{"formula": "(O2)PdF5", "sg": "P1", "xc": "HSE06 hybrid DFT", "magnitude of the largest O magnetic moment within atomic spheres [μB]": 0.31}
{"formula": "Cs2MnSn3O8", "sg": "R3m", "xc": "HSE06 hybrid DFT", "magnitude of the largest Mn magnetic moment within atomic spheres [μB]": 4.21}
{"formula": "Eu4NiRe2O12", "sg": "R3m", "xc": "HSE06 hybrid DFT", "magnitude of the largest Eu magnetic moment within atomic spheres [μB]": 6.80, "magnitude of the largest Ni magnetic moment within atomic spheres [μB]": 1.67, "magnitude of the largest Re magnetic moment within atomic spheres [μB]": 0.18}
{"formula": "C20H28CuN10O8", "sg": "P-1", "xc": "HSE06 hybrid DFT", "magnitude of the largest Cu magnetic moment within atomic spheres [μB]": 0.73}
{"formula": "BaVAs2O8", "sg": "P21/c", "xc": "HSE06 hybrid DFT", "magnitude of the largest V magnetic moment within atomic spheres [μB]": 0.70}
{"formula": "FeSiO3", "sg": "P21/c", "xc": "HSE06 hybrid DFT", "magnitude of the largest Fe magnetic moment within atomic spheres [μB]": 3.49}
{"formula": "FeScO3", "sg": "Pnma", "lab value": "FeScO3 (R3c): ordered moment = 3.71 μB (for Fe, roughly, at 5 K)", "xc": "HSE06 hybrid DFT", "magnitude of the largest Fe magnetic moment within atomic spheres [μB]": 3.97}
{"formula": "Pm5Co2O12", "sg": "C2/m", "xc": "HSE06 hybrid DFT", "remark": "4f moments left out", "magnitude of the largest Co magnetic moment within atomic spheres [μB]": 1.02, "magnitude of the largest O magnetic moment within atomic spheres [μB]": 0.30}